DFT results

We ran BLYP on the Pt-Ni-Al compound Pt2NiAl3 (R3m) and found that its density of states within about 0.2 eV of the Fermi level is 0.465 states/eV per atom. We ran HSE06 hybrid DFT on the Hf-Mn-Rh compound Hf4MnRh3 (P4/mmm) (+1.6% [110] uniaxial strain) and found that its density of states within about 0.2 eV of the Fermi level is 0.404 states/eV per atom, its energy relative to the unstrained cell is 2.582 meV/atom and its uniaxial stress, positive in tension is 3.031 GPa. When Y2Mn2CSi2 (C2/m) (P = 1.5 GPa) is calculated with HISS, the density of states within about 0.2 eV of the Fermi level is 0.239 states/eV per atom, the spin polarisation near the Fermi level is 42.58 % and the largest spin moment on one atom is 3.710 μB. When ZrNb2SiC4 (P3m1) is calculated with MS2, the density of states within about 0.2 eV of the Fermi level is 0.187 states/eV per atom. In experiments on Mn3Pt (Pm-3m), the ordered moment is 3 μB (for Mn, give or take 0.3, at 77 K, by neutron diffraction, on a powder). When the Mn-Pt compound Mn3Pt (Pm-3m) (↑↑↓ spin order) is calculated with DFT-LDA, the density of states within about 0.2 eV of the Fermi level is 0.680 states/eV per atom, the mean Fermi velocity is 3.665 10⁵ m/s, the spin polarisation near the Fermi level is -11.89 % and the largest spin moment on one atom is 2.391 μB. We ran vdW-DF2 on HfSeTe (P-3m1) and found that its density of states within about 0.2 eV of the Fermi level is 0.130 states/eV per atom. When an atomically thin sheet of Mn2SSe2 (bilayer, one layer rotated by 180°, Se directly above S) is calculated with HSE12s, the density of states within about 0.2 eV of the Fermi level is 0.216 states/eV per atom, the spin polarisation near the Fermi level is 100 % and the largest spin moment on one atom is 4.358 μB. When the Mn-Co-Pt-Ni compound Mn4CoPtNi4 (P4/m) (ε_biax = +3% in the (001) plane, all other strains zero) is calculated with optB86b-vdW (remark: not the ground state), the density of states within about 0.2 eV of the Fermi level is 1.004 states/eV per atom, the spin polarisation near the Fermi level is 12.97 % and the largest spin moment on one atom is 3.206 μB. We ran DFT-LDA on the Sc-Ru-Ni compound Sc2RuNi (P4/mmm) (remark: doubtful) and found that its density of states within about 0.2 eV of the Fermi level is 0.413 states/eV per atom and its mean Fermi velocity is 3.880 10⁵ m/s. We ran r2SCAN meta-GGA on yttrium zirconium nitride (YZr2N3) (P-3m1) and found that its density of states within about 0.2 eV of the Fermi level is 0.261 states/eV per atom. When molybdenum mononitride (P63/mmc) (+1.2% (10-10) biaxial strain) is calculated with rMS-RPBEl, the density of states within about 0.2 eV of the Fermi level is 0.368 states/eV per atom, the energy relative to the unstrained cell is 6.409 meV/atom and the mean in-plane stress, positive in tension is 8.874 GPa. We ran r²SCAN+rVV10 on the Hf-Au compound HfAu2 (I4/mmm) and found that its density of states within about 0.2 eV of the Fermi level is 0.479 states/eV per atom and its mean Fermi velocity is 3.260 10⁵ m/s. We ran DFT (PBEsol) on the Ta-Rh compound Ta5Rh (Cmmm) (+3% [100] uniaxial strain) (remark: doubtful: the average over energy may be far from the value at the Fermi level itself, and can even change the other way) and found that its density of states within about 0.2 eV of the Fermi level is 0.694 states/eV per atom. We ran HSE06 hybrid DFT on the Ta-Nb compound Ta4Nb5 (P-3m1) and found that its density of states within about 0.2 eV of the Fermi level is 1.094 states/eV per atom. We ran rSCAN on the Hf-Ti-Ru compound HfTiRu2 (Fm-3m) and found that its density of states within about 0.2 eV of the Fermi level is 0.193 states/eV per atom. As measured, BaFeO2.5 (monoclinic vacancy-ordered perovskite, P21/c) has an ordered moment of 4.2 μB (for Fe, 300 K, neutron powder diffraction). We ran SCAN on dibarium ferrite (P4/mmm) (remark: not the ground state) and found that its density of states within about 0.2 eV of the Fermi level is 0.343 states/eV per atom, its spin polarisation near the Fermi level is -69.82 % and its largest spin moment on one atom is 3.942 μB.